Reported measurements

[measured] SrIrP (P213, Z = 4, powder diffraction): volume of the unit cell = 253 Å³
[measured] H8CN3ClO (Pmna, 112 atoms per cell, 293 K, diffraction): volume of the unit cell = 1090 Å³
[measured] Cs2NaTbCl6 (elpasolite (cubic K2NaAlF6 type), Fm-3m, 40 atoms per cell, powder X-ray diffraction): volume of the unit cell = 1250 Å³
[measured] ZnH8C3N2O6 (Pna21, 80 atoms per cell, 290 K, diffraction): volume of the unit cell = 776 Å³
[measured] NaCr2InH4O10 (C2/m, Z = 2, 293 K, diffraction): volume of the unit cell = 410 Å³
[measured] C13H6F3I2N (P212121, 100 atoms per cell, 120 K, diffraction): volume of the unit cell = 1390 Å³
[measured] Cu3P (hexagonal, P63cm, Z = 6): volume of the unit cell = 298 Å³
[measured] MgSiO3 (akimotoite (ilmenite type), R-3, hexagonal axes, Z = 6, 298 K, X-ray diffraction): volume of the unit cell = 264 Å³
[measured] SnMo3 (Pm-3n, 8 atoms per cell): volume of the unit cell = 132 Å³
[measured] Mo (Im-3m, 2 atoms per cell, diffraction): volume of the unit cell = 31 Å³
[measured] MgP2H16C5Cl2O9 (P-1, 70 atoms per cell, 120 K, diffraction): volume of the unit cell = 722 Å³
[measured] Cs2NaCeCl6 (Fm-3m, Z = 4, X-ray powder diffraction): volume of the unit cell = 1310 Å³
[measured] SiO2 (Pnnm, 108 atoms per cell, 133 K, diffraction): volume of the unit cell = 1950 Å³
[measured] Cs3Cr2Br9 (P63/mmc, Z = 2, single crystal, 296 K, single-crystal X-ray diffraction): volume of the unit cell = 918 Å³
[measured] Th (fcc, Fm-3m, 4 atoms per cell): volume of the unit cell = 130 Å³
[measured] CdRe2H8C2S2N4O8 (P21/c, 54 atoms per cell, 292 K, diffraction): volume of the unit cell = 705 Å³
[measured] CdCrF6 (R-3, hexagonal axes, 24 atoms per cell): volume of the unit cell = 322 Å³
[measured] EuVO4 (I41/amd, Z = 4, powder XRD at ambient conditions): volume of the unit cell = 333 Å³
[measured] Na5CrP2O8F2 (P3, Z = 3, diffraction): volume of the unit cell = 646 Å³
[measured] C8H5CuN7O2 (P-1, Z = 2, 294 K, diffraction): volume of the unit cell = 528 Å³
[measured] RbYbO2 (R-3m, hexagonal axes, Z = 3, diffraction): volume of the unit cell = 194 Å³
[measured] YOs2 (MgZn2 type (C14), P63/mmc, Z = 4): volume of the unit cell = 214 Å³
[measured] LiMn2O4 (Fd-3m, 56 atoms per cell, diffraction): volume of the unit cell = 559 Å³
[measured] Er2CrS4 (Pca21, Z = 8, 293 K, diffraction): volume of the unit cell = 1170 Å³